First-principles data

We ran HSEsol on RbTlSe2 (I-4m2, #119) and found that its volume is 31 Å3/atom.
We ran PBEsol on ZrHfCN (P4/mmm, #123) and found that its electronic density of states near the Fermi level (within about 0.2 eV) is 0.234 states/eV per atom, its average electron speed at the Fermi level is 8.520 10⁵ m/s, its shear modulus (VRH average) is 193.6 GPa, its modulus of elasticity (Hill average) is 465.6 GPa, its elastic stiffness constant C11 is 508.5 GPa and its elastic stiffness constant C12 is 166.1 GPa.
When LaYF6 (P-6, #174) is calculated with an estimate of Ce³⁺'s light (PBEsol ΔSCF and a learned potential's force constants), the estimated Ce³⁺ Stokes shift is 0.31 eV and the estimated spectral width of each of the two luminescence bands of trivalent cerium at 300 K is 223 meV.
When KNaV2N4 (P4/nmm, #129) is calculated with r2SCAN+rVV10, the net magnetization is 0.0 μB per atom.
When a freestanding sheet of 1T-platinum(IV) selenide (P-3m1, #164) (number of layers: 5) is calculated with PBE+D3(BJ), the cleaving energy is 0.7 J m⁻².
We ran PBE on cubic BAs (F-43m) (+1.6% biaxial strain in the (111) plane, other dimensions held) and found that its computed smallest direct gap is 3.098 eV. Measurements on unstrained BAs (zinc blende, F-43m) find a smallest direct gap of 4.12 eV (300 K, spectroscopic ellipsometry).
We ran r2SCAN with spin-orbit coupling on BaCuSbSe3 (Cc, #9) and found that its valley splitting at the valence band maximum (r2SCAN) is 10 meV.
When Ni2Te (R-3m) is calculated with r2SCAN, the volumetric mass density is 7.46 g/cm3, the ΔE vs. competing phases is 13 meV/atom, the atomisation energy per atom is 3.98 eV/atom and the total density of states (TDOS) at E_F is 0.60 per eV per atom.
We ran PBEsol on cubic perovskite lead metastannate and found that its lowest optical phonon frequency at Γ (imaginary shown as negative) is -114.5 cm^-1.
We ran PBEsol on beta-plumbic oxide (remark: without LO-TO splitting) and found that its maximum zone-center phonon frequency (no LO-TO splitting) is 613 cm^-1. In the lab, PbO2 (P42/mnm) shows a highest zone-centre phonon of 653 cm⁻¹ (Raman).
When Cs2BiReO6 (R3m, #160) is calculated with r2SCAN (remark: without LO-TO splitting), the maximum zone-center phonon frequency (no LO-TO splitting) is 897 cm^-1.
When portlandite (calcium dihydroxide) is calculated with HSE06, the computed band-gap energy is 5.9 eV.
We ran rev-vdW-DF2 on bismuth oxytelluride (Bi2O2Te) (I4/mmm, #139) and found that its volumetric mass density is 9.38 g/cm3, its ΔE vs. competing phases is -33 meV/atom and its total density of states (TDOS) at E_F is 0.04 per eV per atom.
When wurtzite GaN (P63mc) (-1% biaxial strain in the (0001) plane) is calculated with HSE06@PBE, the computed band-gap energy is 3.3 eV. Measurements on unstrained GaN (hexagonal, P63mc) find a band gap of 3.44 eV (298 K).
When LaAl (Cmcm, #63) is calculated with PET-OMat-S (machine-learned potential), the enthalpy of formation is -0.4 eV/atom.
We ran r2SCAN on C49 TiSi2 (Cmcm) and found that its lowest intraband plasma frequency over all polarization directions is 2.30 eV, its largest principal plasma frequency is 3.77 eV, its v_F (rms) is 4.83 10⁵ m/s, its ρ × λ is 23.0 10⁻¹⁶ Ω m², its ρλ along the best axis is 18.2 10⁻¹⁶ Ω m² and its ρ × λ (worst-case axis) is 41.5 10⁻¹⁶ Ω m².
We ran PBEsol on C (Fd-3m) (+0.8% biaxial strain in the (001) plane) and found that its CBM effective mass is 0.40 m0. Experiment gives unstrained C (diamond, Fd-3m) an electron mass of 0.386 m_e (single crystal, conductivity, time-resolved cyclotron resonance).
When ilmenite-type CaPbO3 (R-3) is calculated with HSE06, the volume is 14 Å3/atom.
When collapsed tetragonal calcium iron arsenide is calculated with PET-OMAD-S (machine-learned potential), the elastic stiffness constant C44 is 59.56 GPa, the ν_VRH is 0.233, the speed of sound (longitudinal, polycrystalline) is 5.306 km/s, the v_t (polycrystal) is 3.130 km/s and the Debye temperature derived from elastic moduli is 411.5 K. Experimentally, it has a Debye temperature of 267 K (single crystal, calorimetric, relaxation calorimetry).
When bismuthinite (Bi2S3) (Pnma) is calculated with r2SCAN+D4, the enthalpy of formation is -0.5 eV/atom. In experiments on Bi2S3 (Pnma), the formation enthalpy is -143.1 kJ/mol, or -0.2966 eV/atom (orthorhombic, 298 K).
When Cs2PtC2 (P-3m1, #164) is calculated with HSE06@PBE, the computed band-gap energy is 2.0 eV.
When Ba2SrUO6 (R-3, #148) is calculated with PBEsol, the net magnetization is 0.0 μB per atom.
When normal spinel magnesium orthostannate (Fd-3m, #227) is calculated with PBE+D3, the CBM effective mass is 0.27 m0.
We ran r2SCAN+rVV10 on Au2HgAs2 (Cmcm) and found that its volumetric mass density is 10.27 g/cm3 and its atomisation energy per atom is 2.89 eV/atom.
When Co2TaGa (Fm-3m) is calculated with PBE, the largest atomic magnetic moment is 1.03 μ_B, the magnetization is 0.44 T, the spin polarization ratio at the Fermi energy (absolute value) is 98 % and the energy by which FM order is favored over the best competing order is 61 meV per magnetic atom.
When cubic Laves phase YRh2 is calculated with PBEsol (remark: without LO-TO splitting), the maximum zone-center phonon frequency (no LO-TO splitting) is 273 cm^-1.
When zirconium disilicide (ZrSi2) (Cmcm, #63) is calculated with phonons alone in PBEsol, at 300 K, the electron mean free path at 300 K is 16.5 nm.
We ran r2SCAN+rVV10 on Na2RuNbO6 (P2_1/c, #14) and found that its enthalpy of formation is -2.1 eV/atom.
We ran HSE06 on CuAlI4 (I-4, #82) and found that its computed band-gap energy is 3.9 eV.
When SrTaRu2Si2 (P4mm, #99) is calculated with LDA, the computed band-gap energy is 0.0 eV.
When zinc aluminate spinel (+0.8% uniaxial strain parallel to [001]) is calculated with PBEsol, the volume is 10 Å3/atom. In experiments on unstrained ZnAl2O4 (Fd-3m), the volume is 9.44 Å³/atom (diffraction).
We ran PBEsol on cubic gallium monoarsenide (P = 2 GPa) and found that its volume is 22 Å3/atom. In the lab, GaAs (F-43m) at ambient pressure shows a volume of 22.59 Å³/atom (diffraction).